First-principles data

| compound | space group | system | functional | calculated VBM–CBM gap [eV] | observed |
|---|---|---|---|---|---|
| TiAgAl₆ | P4/mmm | on the lattice of TiCuAl6 | HISS | 0.0 | - |
| EuBiO2F | P21/m | - | hybrid DFT (HSE06) | 0.0 | - |
| Hg3AsS4Cl | P63mc | on the r2SCAN structure | HSE06 with spin-orbit coupling | 2.3 | optical gap = 2.41 eV (taken as an indirect gap, at room temperature, from a Tauc plot of absorption, on a single crystal) |
| Cs₂PdH₄ | P4₂/mnm | - | r2SCAN+rVV10 | 3.1 | - |
| MgCd₂Zn₃Te₆ | Cm | - | DFT (PBEsol) | 0.9 | - |
| InRhI6 | C2 | - | hybrid DFT (HSE06) | 2.1 | - |
| chloranil (C₆Cl₄O₂) | - | at 4.5 GPa | HSE06+D3(BJ) | 2.0 | - |
| CuMg₂AlSe₄ | Pmn2₁ | - | hybrid DFT (HSE06) | 2.8 | - |
| MgPd₂ | Fd-3m | - | HISS | 0.0 | - |
| LaBiCu₂O₂Te₂ | P4mm | - | hybrid DFT (HSE06) | 0.7 | - |
| YAu₄Si₂ | Cmmm | - | DFT (r2SCAN) | 0.0 | - |
| TiCu | Pmmm | on the lattice of TiIr | SOGGA | 0.0 | - |
| RbYTe₂ | P6₃/mmc | - | hybrid DFT (HSE06) | 2.0 | - |
| NaSc(TeO₃)₂ | R3 | - | HSE06+D3 | 4.5 | - |
| cobalt orthoborate (Co₃(BO₃)₂) | P2₁2₁2 | - | hybrid DFT (HSE06) | 4.2 | - |
| Na3NbO8 | I-42m | - | hybrid DFT (HSE06) | 4.6 | - |